First-principles data

| Crystal | Space group | Case | Theory | Remark | Result | measured |
|---|---|---|---|---|---|---|
| γ-CuCl | - | - | r2SCAN | - | density 4.28 g/cm³; energy above competing phases 53 meV/atom; cohesive energy 3.15 eV/atom | density = 4.14 g/cm³ (γ, zincblende), cohesive energy = 3.16 eV per atom (heats of formation) |
| Ir4Ge3 | I4/mmm, #139 | - | r2SCAN | the magnetic order is undecided | largest atomic moment 0.59 μB; magnetisation 0.14 T; size of the spin polarisation at Fermi level 4 %; lead of parallel spins over the best other order 2 meV per magnetic atom | - |
| cubic Rh (100)/tetragonal SnO (001) | - | - | r2SCAN+rVV10 with HSE06 band edges | this method failed a lab check: a barrier's change between two metals on one substrate | electron barrier 0.207 eV; hole barrier 0.0355 eV | - |
| tetragonal Cr5B3 (001)/orthorhombic ScGe (010) interface | - | - | r2SCAN+rVV10 | - | work of separation 4.07 J/m²; shortest distance across 2.48 Å; contact potential 1.51 eV | - |
| Li3Rb3As2 | R-3m, #166 | - | r2SCAN+rVV10 | - | energy above hull 30 meV/atom; cohesive energy 2.29 eV/atom; density 2.91 g/cm³ | - |
| trigonal SrMg2Bi2 (0001)/hexagonal WS2 (0001) interface | - | - | r2SCAN+rVV10 | - | work of separation 0.38 J/m²; shortest distance across 2.79 Å | - |
| Zr2Ta3Rh | P63/mmc | - | r2SCAN | - | states at the Fermi level 0.57 per eV per atom | - |
| fluorite-type PtAl2 | Fm-3m | - | SCAN | - | energy of formation -1.17 eV per atom | formation enthalpy = -252 kJ/mol (quoted from the de Boer and Pretorius compilations) |
| full-Heusler Fe2MnSi | - | - | PBEsol | - | lattice constant a 5.520 Å; density 7.691 g/cm³; mean distance to the nearest neighbour 2.390 Å; shortest distance from Si to its first shell of neighbours 2.390 Å; longest distance from Si to its first shell of neighbours 2.390 Å | a = 5.663 Å (L21, 298 K) |
| α-Al2O3 | - | pair made of Cu in an interstitial position and a Zn substitutional on Al | HSE06 | Zn_Al–Cu_i can rearrange into a lower defect | metastable transition level above valence band (0/-1) 7.65 eV; metastable transition level below conduction band (0/-1) 0.45 eV | - |
| GaInZnTeS3 | P1, #1 | - | r2SCAN+rVV10 | - | quadrupole coupling size (In) 58.1 MHz; highest NQR line (In) 9.68 MHz; field gradient Vzz (Ga) 0.92 ×10²¹ V/m²; field gradient's asymmetry (Ga) 0.64; quadrupole coupling size (Ga) 3.81 MHz; highest NQR line (Ga) 2.03 MHz | - |
| GaInSeS2 | Cmc21, #36 | - | r2SCAN+rVV10 | - | energy above hull 0.0 meV/atom; cohesive energy 3.68 eV/atom; density 4.66 g/cm³ | - |
| tetragonal AuCsCl3 perovskite | - | - | B3LYP | - | calculated band gap 2.25 eV | - |
| Ni2YCaP2 | P-3m1, #164 | - | r2SCAN | - | mean Bader basin volume (Ca) 13.1 Å³; mean Bader basin volume (Y) 14.3 Å³; mean Bader basin volume (Ni) 15.7 Å³; mean Bader basin volume (P) 22.3 Å³ | - |
| LiNaCO3 | P1, #1 | - | r2SCAN | - | electron density of states mass 0.75 m_e; effective density of conduction states at 300 K 1.6e+19 per cm³; distance to the next conduction band 0.41 eV; hole mass 10 m_e; hole density of states mass 12 m_e; effective density of valence states at 300 K 9.9e+20 per cm³ | - |
| Ge2S3 | Pnma | - | r2SCAN and r2SCAN+rVV10 | - | highest polar longitudinal frequency 369 cm-1 | - |